tetragonal Ge₄Ni₁₅Pt in P4/mmm / r2SCAN+SOC / local orbital moment on Pt for spin quantisation along the a axis: 0.167 Bohr magnetons
triclinic InOPS₃ in P1 / DFT (LDA) / volume per atom: 21 Å3/atom
Ba5GeSb2 in Pnma / r2SCAN+rVV10 / ΔH_f: -1.1 eV per atom
monoclinic O₆SbScSr₂ / DFT-r2SCAN / calculated band-gap energy: 4.5 eV
TiGeTe homobilayer / r2SCAN+rVV10 (remark: this method failed a lab check: work of separation) / work of separation W_sep: 0.46 J/m²
orthorhombic AlMoW in Cmcm / PET-OMat-S (machine-learned potential) / ΔH_f: 0.0 eV per atom
cubic Ca₂O₇Os₂ in Fd3̄m / DFT-r2SCAN / calculated E_g^dir: 0.69 eV / calculated E_g^SOC: 0.28 eV [experiment: Ca2O7Os2 (weberite, orthorhombic, Imma): band gap = 0.24 eV (20 K, optical reflectance)]
tetragonal MnSc₄Zn₃ in P4/mmm / DFT-r2SCAN / volume per atom: 19 Å3/atom